Simulation summary

KFe2Sb2 (I4/mmm)
functional: WC
magnetic moment: 0.8 μB per atom

CaZrO3 (R-3c)
functional: HSE
theoretical smallest direct gap: 5.56 eV
calculated density: 4.55 g/cm³
experiment: CaZrO3 (perovskite type, Pnma): density = 4.621 g/cm³ (X-ray cell volume)

MoWCo4 (P-6m2)
functional: PET-OMat-S (machine-learned potential)
minimum optical phonon frequency ω_min at the Γ point (imaginary modes negative): -36.39 cm⁻¹

CsCrCl3 (Cmcm)
functional: r²SCAN+U+rVV10
magnetic moment: 0.0 μB per atom

YP6 (Pm-3m)
functional: SCAN
remark: doubtful
electronic DOS in a window of about ±0.2 eV centered on the Fermi energy: 0.672 states/eV per atom

NH4Na2I3 (Imm2)
functional: r²SCAN
ε_inf: 3.06

MoPdSi2 (P4/mmm)
functional: PET-OMat-S (machine-learned potential)
C44: 15.80 GPa
VRH Poisson's ratio: 0.409
longitudinal sound velocity v_l (polycrystalline): 5.314 km s⁻¹
shear sound speed (polycrystalline): 2.084 km s⁻¹
Θ_D (elastic): 290.6 K

UO2(SO4) (P21/c)
functional: HSE06+D3
theoretical smallest direct gap: 4.35 eV
calculated density: 5.23 g/cm³
energy above the convex hull of competing phases: -87 meV atom⁻¹
experiment: UO2(SO4) (phase not stated): density = 5.24 g/cm³

Re5OsC2 (P-6m2)
functional: r²SCAN
cell volume per atom: 12 Å3/atom

Cu3Mo2O9 (P-1)
functional: r²SCAN
cell volume per atom: 13 Å3/atom
experiment: Cu3Mo2O9 (Pna21): volume = 13.74 Å³/atom (diffraction)

scheelite GdVO4
functional: r²SCAN+U
magnetic moment: 0.0 μB per atom

AlSb, +2.25% uniaxial strain along [111]
functional: GW (G0W0 from LDA)
theoretical energy gap: 1.5 eV
experiment: unstrained AlSb (zincblende, F-43m): band gap = 1.63 eV

AgZnVO4 (I-4)
functional: r²SCAN, static, by perturbation theory
static powder d_eff: 6.81 pm/V
maximum co-polarised NLO coefficient d in the static limit: 9.30 pm/V

Pd2Ga3 (P-3m1)
functional: r²SCAN
calculated density: 8.64 g/cm³
energy above the convex hull of competing phases: -5 meV atom⁻¹
cohesive energy E_c: 3.88 eV/atom
density of states at the Fermi level: 0.30 per eV per atom

Na2NiO2 (Immm)
functional: the learned potential PET-OMATPES, at its own relaxed structure and not DFT's
MLIP-optimized volume: 12.09 Å3/atom
formation energy of the structure optimised solely with a machine-learnt potential: -1.414 eV/atom
ML-predicted energy above hull at the ML-relaxed geometry: 6 meV atom⁻¹

rock-salt YBi (Fm-3m), (001) surface, 12.7 Å film
functional: GGA-PBE
workfunction: 4.0 eV

SrPbBi (P63/mmc)
functional: r²SCAN
calculated density: 8.00 g/cm³
energy above the convex hull of competing phases: 182 meV atom⁻¹
cohesive energy E_c: 2.80 eV/atom
density of states at the Fermi level: 0.65 per eV per atom

YScCl3 (C2/m)
functional: r²SCAN+rVV10
static k value: 10

Li3PSe4 (I-42m)
functional: DFT-LDA
static k value: 8

NpPd2 (Fd-3m)
functional: GGA-PBE
maximum atomic magnetic moment μ_max: 3.83 μ_B
magnetization: 0.87 T
abs(P(E_F)): 87 %
energy gain of the FM state over the most stable alternative spin configuration: 11.7 meV per magnetic atom

KGaF3 (P-3m1)
functional: TASK
theoretical energy gap: 7.2 eV

GaBAs2 (P-4m2), +2% biaxial strain in the (001) plane
functional: GGA-PBEsol
remark: without LO-TO splitting
maximum zone-center phonon frequency (no LO-TO splitting): 592 cm⁻¹

Mo4Ni3Al5B4 (Pmmm)
functional: PBEsol, quasi-harmonic to first order
α_L (directional mean, 300 K, PBEsol): 8.9 ppm/°C
mean linear CTE (300–1000 K, PBEsol): 10.1 ppm/°C
Grüneisen γ (PBEsol, 300 K): 1.85
PBEsol thermal pressure coefficient at 300 K: 5.49 MPa/K

CsTiBr4 (Cmcm)
functional: r²SCAN+rVV10
E_f: -1.6 eV/atom

FeOCl-type TiNBr, ultrathin sheet, 2 layers
functional: vdW-DF-C09
cleavage energy E_cl: 0.4 J m⁻²

LiYRh4B4 (F222)
functional: r²SCAN
calculated density: 6.61 g/cm³
energy above the convex hull of competing phases: 46 meV atom⁻¹
cohesive energy E_c: 5.83 eV/atom
density of states at the Fermi level: 0.18 per eV per atom

LiBH4 (Cmc21)
functional: r²SCAN
calculated density: 0.71 g/cm³
energy above the convex hull of competing phases: 20 meV atom⁻¹
cohesive energy E_c: 3.21 eV/atom
experiment: LiBH4 (phase not stated): density = 0.66 g/cm³ (298 K, orthorhombic)

ZnIn2Br4 (P21)
functional: r²SCAN+rVV10
E_f: -0.8 eV/atom

NO2 (P21/m)
functional: r²SCAN+D4
calculated density: 1.91 g/cm³
experiment: NO2 (solid, Im-3): density = 1.979 g/cm³ (78 K)

Li3Ge2Cl7 (P-1)
functional: HSE
theoretical energy gap: 4.0 eV

SrInSn (P63mc)
functional: r²SCAN
r2SCAN square-wire resistivity ρ (w = 8 nm, T = 300 K): 41.4 μΩ·cm

PtCoNiAl3 (P4mm)
functional: r²SCAN
minimum optical phonon frequency ω_min at the Γ point (imaginary modes negative): 83.78 cm⁻¹